At the HSE03 level, SnGe₂O₆ (C222) shows a calculated energy gap of 4.03 eV.

At the HSE level, YAlAc₂O₆ (Fm3̄m) shows a calculated direct band gap of 4.89 eV.

At the GGA-PBE level, AgCuAl₂ (P2/m) shows a transverse elastic wave velocity in the polycrystal of 2.217 km/s and a θD^el of 299.1 K.

According to LDA, B11 ZrAg (P4/nmm) has a volume per atom of 18.8 Å3/atom. When it is measured, the volume is 19.85 Å³/atom (diffraction).

At the GGA-PBEsol level, IrCuAl₂ (P4/mmm) (on the lattice of NiCuAl2) shows an ab-plane ρ × λ of 16.36 10⁻¹⁶ Ω m² and a ρ0 × λ (∥ c) of 7.981 10⁻¹⁶ Ω m².

According to r²SCAN, Y₄Rh₇Ge₆ (Im3̄m) has a calculated density of 8.60 g/cm3, a ΔE vs. competing phases of -37 meV/atom, a cohesive energy (E_coh) of 5.58 eV atom⁻¹ and an electronic DOS g(EF) of 0.51 per eV per atom.

According to HSE, ThTiBr₈ (P4̄3m) has a calculated direct band gap of 3.76 eV.

At the r²SCAN level, LaPt₃B₂ (P6/mmm) shows a calculated density of 14.05 g/cm3, a ΔE vs. competing phases of 269 meV/atom, a cohesive energy (E_coh) of 6.13 eV atom⁻¹ and an electronic DOS g(EF) of 0.50 per eV per atom.

According to r2SCAN+rVV10, SnBrF (Aem2) has a volume per atom of 22.9 Å3/atom.

At the a learned potential, on a structure that the potential relaxed and DFT didn't level, RbPdH (P4/nmm) shows a volume after relaxation with a machine-learning interatomic potential instead of DFT of 24.67 Å3/atom, a MLIP formation energy (MLIP-relaxed structure, no DFT relaxation) of -0.098 eV atom⁻¹ and an energy relative to competing phases from a machine-learning potential, on a geometry optimized with the potential but not with DFT of 121 meV/atom.

At the r2SCAN+rVV10 level, CsRbCd₂F₆ (P4/mmm) shows a magnetization M of 0.00 Bohr magnetons per atom.

According to r²SCAN, Hf₂Ti₂Cu₃ (P6/mmm) has a calculated density of 9.76 g/cm3, a cohesive energy (E_coh) of 4.93 eV atom⁻¹ and an electronic DOS g(EF) of 1.05 per eV per atom.